Computed values

[r²SCAN, corrected for spin-orbit coupling] alpha-GeTe in R3m, No. 160: calculated band gap = 0.49 eV [experiment: band gap 0.6 eV (distorted rock salt)]
[HSE06 hybrid DFT] hafnium-oxygen glass (33.3 at.% Hf and 66.7 at.% O), substitutional Ge on the Hf site, site-averaged (remark: this method failed its lab check; a learned potential made the glass): transition level (0/2-) above Ev = 3.41 eV, transition level (0/2-) below Ec = 2.20 eV
[PBEsol+DMFT at 600 K with a fixed double counting] NiSc2Ti3N6 in C2/m, No. 12, double counting: fixed, bands: pbesol, kelvin: 600: magnetic-ion character at the poorer band edge in DMFT, set to 0 if gapless or if a wide band determines the gap = 0.00 %
[r2SCAN meta-GGA] CaPt2In7 in I4/mmm, No. 139: second-order elastic constant C11 = 127 GPa, second-order elastic constant C12 = 37.9 GPa, second-order elastic constant C13 = 51.9 GPa, second-order elastic constant C33 = 112 GPa, second-order elastic constant C44 = 31.0 GPa, second-order elastic constant C66 = 31.3 GPa
[r2SCAN meta-GGA] LiY4S5 in I4/m, No. 87: R(450 nm) = 4 %, R(550 nm) = 45 %, R(633 nm) = 69 %, R(650 nm) = 71 %
[r²SCAN+rVV10 with HSE06 band edges] Rh (110)/BiFeO3 (11-20) Schottky contact (remark: this method failed a lab check: a barrier's change between two metals on one substrate): n-type SBH = 2.13 eV, p-type SBH = 1.25 eV
[r2SCAN meta-GGA] BaSb2B4O12 in C2/c, No. 15, temperature: 600 K: cubic anharmonic force as a percentage of the harmonic force at classical thermal displacements = 18, four-phonon scattering as a percentage of all scattering of heat-carrying phonons = 23, percentage contribution of tunneling to thermal conductivity = 35
[r2SCAN meta-GGA] La2PtSi3 in P6/mmm: zz component of the Si electric-field-gradient tensor in its principal axis system = 1.86 ×10²¹ V/m²
[HSE06 hybrid DFT] BaSrY2F10 in C2/m (remark: doubtful: the cells may differ in a second way, such as a distortion that only some of them made, so their differences needn't come from the stated change): E_mix (ref. SrYF5 and BaYF5, both Immm) = -6.848 meV atom⁻¹
[r²SCAN with spin–orbit coupling] FrSnAs in P63mc, No. 186: valence-band spin-splitting energy = 150 meV, conduction-electron spin splitting = 110 meV, spin-splitting coefficient α for conduction electrons = 1.2 eV Å
[optB88-vdW] PbSe in I4/mmm, No. 139, at a pressure of 2 GPa: lowest optical phonon frequency at Γ (imaginary shown as negative) = 32.71 cm⁻¹
[DFT (PBEsol)] tetragonal SrTiO3 in I4/mcm, +2% uniaxial strain along [100], other dimensions held: lowest optical phonon frequency at Γ (imaginary shown as negative) = -144.0 cm⁻¹, direction-averaged optical dielectric constant = 6.359, mean long-wavelength refractive index = 2.522 [experiment: unstrained SrTiO3 (cubic, Pm-3m): refractive index 2.38 (at 656.3 nm); unstrained SrTiO3 (perovskite, Pm-3m): electronic permittivity 5.2]
[r²SCAN with spin–orbit coupling] BiRu2O6 in P-31m, No. 162: MAE density = 1.51 MJ/m³, magnetocrystalline energy = 0.54 meV per magnetic atom
[r²SCAN and HSE06] CaPdIrO6 in P-31c, No. 163: highest polar longitudinal optical phonon frequency = 685 cm⁻¹
[HSE06 hybrid DFT] Na2CoSnSe4 in I-4, No. 82: magnetization M = 0.00 μB per atom
[r²SCAN+U+rVV10] CsYVCl6 in P312, No. 149: calculated band gap = 3.27 eV
[DFT (PBEsol)] Cd3SSeTe in Imm2: cell volume per atom = 28.9 Å³/atom
[r2SCAN meta-GGA] BaSiTeO6 in P-31c, No. 163: elastic shear modulus = 56.4 GPa, Young's modulus E = 146 GPa, lateral contraction ratio ν = 0.29, mass per unit volume = 5.14 g/cm³, bulk modulus (K) = 110 GPa, universal anisotropic index = 1.4
[BEEF-vdW] InTaO4 in C2/m: formation energy = -2.36 eV per atom
[r²SCAN with HSE06 band edges] MgEr deposited on c-BN (110) (remark: this method failed its lab check; 4f levels left out): n-type SBH = 3.19 eV, p-type SBH = 2.59 eV
[derived from Berry phases for the Born charges (r²SCAN+U)] MgCrVO4 in Imma: maximum principal-axis Born charge Z* for V = 4.57 e
[PBEsol+DMFT] CuAl4MnSe8 in R3m, No. 160: calculated band gap = 0.00 eV
[r²SCAN+rVV10 with HSE06 band edges] GaTeCl in Pnnm, No. 58, substitutional N on the Te site (remark: further charges may be stable): photoluminescence linewidth at 300 K for recombination of a conduction-band electron with the defect in charge state 0 = 0.42 eV
[r²SCAN with HSE06 band edges] Ga2SiSe in I-42d, No. 122, interstitial H atom: transition level (+/-) above Ev = 1.05 eV, transition level (+/-) below Ec = 0.71 eV
[r2SCAN meta-GGA] PdPt8In2 in Immm, No. 71: Pd-4d N(EF) per eV per Pd atom = 0.74, Pt-5d N(EF) per eV per Pt atom = 0.88, In-5s N(EF) per eV per In atom = 0.062, In-5p N(EF) per eV per In atom = 0.19
[r2SCAN meta-GGA] Y6RuRh5 in Cmmm, (021) surface, ending in Y over Rh, Y, Rh, Y, Rh, Y and Ru: WF = 2.89 eV
[r2SCAN meta-GGA] AuSnNb2S4 in P-3m1: Fermi-level DOS including spin-orbit effects = 0.19 per eV per atom
[r²SCAN with HSE06 band edges] ZrNi2Si2 deposited on 6H-SiC (0001) (remark: this method failed its lab check): n-type SBH = 1.69 eV, p-type SBH = 1.21 eV
[r2SCAN meta-GGA] MgNbRuIn in F-43m, No. 216: number of electrons in occupied 5p states per In atom = 2.7, mean energy of the filled indium 5p states measured from the valence band edge = -2.93 eV
[r2SCAN meta-GGA] HfMn2Ga4 in Immm, No. 71: magnetization M = 1.03 μB per atom
[HSE06 hybrid DFT] Ta5Ti3C4 in Cm: formation energy = -0.77 eV per atom
[r2SCAN meta-GGA] YPt5 in P6/mmm, No. 191: elastic shear modulus = 80.9 GPa, Young's modulus E = 215 GPa, lateral contraction ratio ν = 0.33, mass per unit volume = 16.3 g/cm³, bulk modulus (K) = 206 GPa, universal anisotropic index = 0.17